DFT results

[HSEsol] Cu₂O₂Pb (space group No. 15): average volume per atom = 14.7 Å^3/atom; vs experimental value: volume 15.08 Å³/atom (diffraction)